Fe2Ni3Pt2 in C2/m / r2SCAN meta-GGA / C46 3.5 GPa
ZnMnIrO6 in No. 163 / r2SCAN+U / rms displacement of Zn along c at 298 K 0.082 angstrom / root-mean-square displacement of zinc perpendicular to the c axis at 298 K 0.081 angstrom / rms displacement of Mn along c at 298 K 0.066 angstrom / root-mean-square displacement of manganese perpendicular to the c axis at 298 K 0.056 angstrom / rms displacement of Ir along c at 298 K 0.061 angstrom / root-mean-square displacement of iridium perpendicular to the c axis at 298 K 0.051 angstrom
defect chalcopyrite MnGa2S4 / HSE06 hybrid DFT / calculated band gap 3.52 eV [experiment: band gap = 3.47 eV (single crystal, in the basal plane, spectroscopic ellipsometry)]
Cu2CdSnSSe3 in No. 8, under uniaxial strain of +2% in the [010] direction / MACE-MPA-0 (machine-learned potential) / min. optical phonon freq. at Γ (imag. as negative) 51.12 cm⁻¹
BaPtNpO6 in No. 149 / r2SCAN meta-GGA / E_hull 72 meV per atom / cohesive energy (E_coh) 5.56 eV atom⁻¹ / mass density 7.51 g/cm^3 / spin-orbit-corrected formation energy per atom -2.369 eV atom⁻¹
Tl3UI2F6 in No. 12 / r2SCAN+U / effective density of states in the valence band at 300 K 2.1e+19 cm^-3 / splitting between the top valence band and the next same-spin band 0.55 eV / absolute energy difference between the majority- and minority-spin VBMs 0.01 eV
Y5Zr4Co4 in I4/m / r2SCAN meta-GGA / nearest-neighbour Zr–Co distance 2.60 angstrom / nearest-neighbour Y–Co distance 2.88 angstrom
La2PdNiCu in No. 11, (010)-oriented surface, 14.5 Å slab / HSE06 hybrid DFT / N(E) within ~0.2 eV of EF 0.544 states/eV per atom
TiV4Fe5 in P4/mmm / r2SCAN meta-GGA (remark: metallic, and in good metals electrons carry most of the heat) / B/G 1.27 / longitudinal sound velocity 5.88 km/s / transverse sound velocity 3.64 km/s / mean acoustic wave velocity 4.02 km/s / TD 511 K / κph,min 1.3 W/m-K
Cs2K2B10O17 in No. 15 / r2SCAN meta-GGA / nearest-neighbour B–O distance 1.35 angstrom / nearest-neighbour K–O distance 2.60 angstrom / nearest-neighbour Cs–O distance 2.97 angstrom
LaY2Ga in No. 123 / r2SCAN meta-GGA / logarithmic derivative of the magnetic moment with respect to volume 0.91 / B 44.1 GPa
Tl2ErF5 in No. 71 / r2SCAN meta-GGA / me* (DOS) 1.0 m0 / 300 K effective density of conduction-band states NC 2.7e+19 cm^-3 / energy difference between the first and second conduction bands 1.34 eV / hole effective mass 2.1 m0 / effective hole mass for density of states calculations 6.0 m0 / effective density of states in the valence band at 300 K 3.7e+20 cm^-3
P4ON6 in No. 58, point defect C_O / r2SCAN with HSE06 band edges / charge-state transition level (0/-1) referenced to the VBM 2.79 eV / charge-state transition level (0/-1) under the CBM 3.22 eV / charge-state transition level (-1/-2) referenced to the VBM 4.02 eV / charge-state transition level (-1/-2) under the CBM 2.00 eV
Mg9ZnIn2 in No. 123 / r2SCAN meta-GGA / worst-axis ρ0λ 11.5 ×10⁻¹⁶ Ω m²
BaSr4Fe5O15 in No. 65 / r2SCAN+U (remark: metallic, and in good metals electrons carry most of the heat) / B/G 1.61 / longitudinal sound velocity 7.16 km/s / transverse sound velocity 4.17 km/s / mean acoustic wave velocity 4.63 km/s / TD 609 K / κph,min 1.7 W/m-K
Sc4FeGa in P-1 / r2SCAN meta-GGA / mean atoms-in-molecules (AIM) basin volume for Sc 15.1 Å3 / mean atoms-in-molecules (AIM) basin volume for Fe 27.0 Å3 / mean atoms-in-molecules (AIM) basin volume for Ga 36.9 Å3
MgZn2Ga7 in No. 65 / r2SCAN meta-GGA / ε2^inter(3 eV) 12 / ε2^inter(5 eV) 2.4
V6GaGe in Pm-3 / r2SCAN meta-GGA / N(EF) 1.18 per eV per atom
MgFe3O5 in No. 63 / r2SCAN meta-GGA (remark: not the ground state) / E_f -1.86 eV atom⁻¹
BaRh6Sb4 in No. 187 / r2SCAN meta-GGA / shear modulus μ 53.5 GPa / tensile modulus 143 GPa / Poisson's ratio ν 0.34 / mass density 9.95 g/cm^3 / B 149 GPa / universal anisotropy factor AU 0.02
Sr3In2P4 in No. 15 / r2SCAN+rVV10 / calculated min. direct gap 1.53 eV
a-As42Te39Se19 / r2SCAN with HSE06's shift (remark: a learned potential made the glass) / optical constant n at 1550 nm 4.073
CoIr5 in Amm2 / r2SCAN meta-GGA / C11 612 GPa / C12 212 GPa / C13 232 GPa / C22 610 GPa / C23 204 GPa / C33 557 GPa
FeV2Se4 in No. 12 / HSE06 hybrid DFT / calculated band gap 0.83 eV
PtIn6Ge2O9 in No. 225, n-type carriers / HSE06 with spin–orbit coupling / 900 K Seebeck coefficient when doped to 1e+18 carriers per cubic centimeter -609 μV K⁻¹ / 900 K Seebeck coefficient when doped to 1e+19 carriers per cubic centimeter -412 μV K⁻¹ / 900 K Seebeck coefficient when doped to 1e+20 carriers per cubic centimeter -221 μV K⁻¹ / 900 K Seebeck coefficient when doped to 1e+21 carriers per cubic centimeter -73 μV K⁻¹
C14H16N8O4Pt in P-1 / r2SCAN+rVV10 / average Bader charge of Pt 1.50 e / average Bader charge of C 0.38 e / average Bader charge of O -1.18 e / average Bader charge of N -0.44 e / average Bader charge of H 0.09 e
IrNiCu in No. 107, at a pressure of 2.5 GPa / MS0 / calculated band gap 0.00 eV
Ir3Zn in No. 44 / r2SCAN meta-GGA / wavelength at the reflectance minimum 510 nm
K2AgI2Br in No. 71 / MS2 / calculated direct band gap 2.732 eV
α-BeSO4 / r2SCAN meta-GGA / 3p orbital population per S atom (occupied states) 1.2 / mean energy of the filled sulfur 3p states measured from the valence band edge -6.19 eV / 2p orbital population per O atom (occupied states) 4.9 / mean energy of the filled oxygen 2p states measured from the valence band edge -2.66 eV
AgPdRhF6 in P42nm / r2SCAN meta-GGA / average Bader charge of Ag 0.89 e / average Bader charge of Pd 1.31 e / average Bader charge of Rh 1.67 e / average Bader charge of F -0.65 e
Hf2WAl in No. 123 / r2SCAN meta-GGA / lightness (L*) 75 / color coordinate a* 1 / CIELAB yellow-blue coordinate b* -2 / CIELAB chroma 2